Simulation summary

| Compound | Symmetry | Case | Theory | Result | lab value |
|---|---|---|---|---|---|
| GaInBeSe4 | I-4 | - | TASK | computed band gap 2.72 eV | - |
| stishovite (SiO2) | P42/mnm | at 6 GPa | PBE | average volume per atom 7.9 Å³/atom | SiO2 (P42/mnm) at ambient pressure: volume 7.75 Å³/atom (diffraction) |
| Zn2Ba2I | P6_3/mmc | - | r2SCAN+rVV10 | ρ 5.13 g/cc; E_coh 2.68 eV/atom | - |
| MoCd2MgO6 | C2/m | - | r2SCAN | magnetic moment per atom 0.00 μ_B/atom | - |
| rutile SnO2 | P42/mnm | started as rutile | PBEsol | formation energy -1.75 eV/atom | formation enthalpy -580.7 kJ/mol, or -2.006 eV/atom (tetragonal, 298 K) |
| ScCs3Br6 | P2_1/c | - | r2SCAN+rVV10 | ρ 3.81 g/cc; energy above the convex hull of competing phases 40 meV atom⁻¹; E_coh 3.58 eV/atom | - |
| Tc2NbZr | Fm-3m | - | r2SCAN | ρ 9.43 g/cc; energy above the convex hull of competing phases 8 meV atom⁻¹; E_coh 6.59 eV/atom; density of states at the Fermi level 0.80 per eV per atom | - |
| MoNaO3 | P-1 | - | r2SCAN+U | average volume per atom 11.4 Å³/atom | - |